NaH3C3N3ClO3 (P63/mmc, 28 atoms per cell, 298 K, diffraction) by measurement -> unit cell volume 325.2 Å³
YAsO4 (I41/a, 24 atoms per cell, single crystal, single-crystal X-ray diffraction) by measurement -> unit cell volume 278.2 Å³
C6H14ON6 (P-1, 54 atoms per cell, 173 K, diffraction) by measurement -> unit cell volume 461.5 Å³
OsTe2 (Pa-3, 12 atoms per cell, experimental value quoted from Dey and Jain 2004) by measurement -> unit cell volume 261.8 Å³
RbVPO6 (Pbca, 72 atoms per cell, diffraction) by measurement -> unit cell volume 1117 Å³
LiFe5O8 (ordered spinel, P4332, Z = 4, X-ray diffraction) by measurement -> unit cell volume 578 Å³
InNi2 (P63/mmc, Z = 2, diffraction) by measurement -> unit cell volume 77.85 Å³
Au2MnAl (L21, Fm-3m, Z = 4, 298 K) by measurement -> unit cell volume 257.3 Å³
DyMo16O44 (R-3, hexagonal axes, Z = 3, 293 K, diffraction) by measurement -> unit cell volume 2750 Å³
ScSnPt2 (Fm-3m, Z = 4, diffraction) by measurement -> unit cell volume 276.4 Å³
ZnO (wurtzite, P63mc, 4 atoms per cell, synchrotron powder XRD) by measurement -> unit cell volume 47.64 Å³
CuCl (sphalerite, F-43m, Z = 4) by measurement -> unit cell volume 157.5 Å³
C5H3O2N3 (P21/c, Z = 4, 150 K, diffraction) by measurement -> unit cell volume 540.7 Å³
LaRh3 (PuNi3 type, high-temperature form, R-3m, hexagonal axes, Z = 9, X-ray diffraction) by measurement -> unit cell volume 650 Å³
K3NaFeCl6 (R-3c, hexagonal axes, 66 atoms per cell, 10 K, diffraction) by measurement -> unit cell volume 1682 Å³
H21C4NO6 (P21/m, Z = 2, 150 K, diffraction) by measurement -> unit cell volume 533 Å³
Cu12As4S13 (I-43m, 58 atoms per cell) by measurement -> unit cell volume 1051 Å³
Pt3Sb (D023, I4/mmm, Z = 4) by measurement -> unit cell volume 263.3 Å³
BMo (I41/amd, Z = 8, diffraction) by measurement -> unit cell volume 163.6 Å³
Ag3SbS3 (R3c, hexagonal axes, Z = 6) by measurement -> unit cell volume 921.5 Å³
AgAuCd2 (Heusler, Fm-3m, Z = 4, 24.82 Ag, 25.11 Au, 50.07 at.% Cd) by measurement -> unit cell volume 293.6 Å³
Ba2ZrO4 (I4/mmm, Z = 2, diffraction) by measurement -> unit cell volume 240.2 Å³
Mg2Gd (Cu2Mg type, Fd-3m, 24 atoms per cell) by measurement -> unit cell volume 630.8 Å³
TiRh3 (Pm-3m, Z = 1, 77.5 to 80 at% Rh, annealed 600 to 1630 C) by measurement -> unit cell volume 55.52 Å³